At the MACE-MPA-0 (machine-learned potential) level, TaW7 in Im-3m shows an atomic volume of 16 Å³/atom.
According to r2SCAN, Cs2RbHgF5 in Pmc21 has a mass per unit volume of 5.16 g cm⁻³, an energy above the lowest-energy combination of other phases of 27 meV/atom and an E_coh per atom of 3.26 eV per atom.
At the PBE level, ordered LiTa0.5Nb0.5O3 in R3 (biaxial ε_∥ = +2.25%, (0001) plane) shows a calculated energy band gap of 3.5 eV.
At the r2SCAN+rVV10 level, K2CoAs2 in Cmcm (remark: the magnetic order is undecided) shows a net spin moment of 0.4 μ_B/atom.
According to HSE06, ScNbPd2Sn2 in I-42d has a calculated direct gap E_g^dir of 0.89 eV.
According to HSE06, TlAg2InTe4 in I-42m has a calculated direct gap E_g^dir of 0.17 eV.
At the r2SCAN level, Ir3TeBr7 in P3m1 shows an E_form of -0.4 eV per atom.
According to r2SCAN+U+rVV10, CuNiBr4 in Pmn21 (remark: the magnetic order is undecided) has a net spin moment of 0.0 μ_B/atom.
According to r2SCAN, TiRuAl2 in F-43m has an atomic volume of 14 Å³/atom.
At the DD-r2SCANH with spin-orbit coupling level, Cs3Ag3As2 in R-3m shows a calculated energy band gap of 2.3 eV.
According to HSE06, BaSrI3 in Cmc21 has a calculated direct gap E_g^dir of 1.01 eV.
According to GLLB-SC, ordered In0.5Al0.25Ga0.25P in Pm (periodic 1/1 multilayer) has a calculated energy band gap of 1.7 eV. Experiment gives In0.5Al0.25Ga0.25P (alloy, F-43m) a band gap of 2.25 eV (disordered alloy, at direct-indirect crossover composition).
At the PET-OMat-S (machine-learned potential) level, a free-standing 2D crystal of In6Se3Te2S in Cm (1 ML) (remark: doubtful: it includes the strain energy of another functional's geometry) shows a cleaving energy of 0.0 J/m2.
At the PBEsol level, Na4HF3 in Pm-3m shows a bulk modulus of 43 GPa.
At the r2SCAN level, rock-salt LuS in Fm-3m shows a mass per unit volume of 8.92 g cm⁻³, an energy above the lowest-energy combination of other phases of -16 meV/atom, an E_coh per atom of 5.71 eV per atom and a density of states at the Fermi level of 0.41 per eV per atom.
According to r2SCAN, rock-salt TiN in Fm-3m has an atomic volume of 9 Å³/atom. As measured, TiN (Fm-3m) has a volume of 9.51 Å³/atom (diffraction).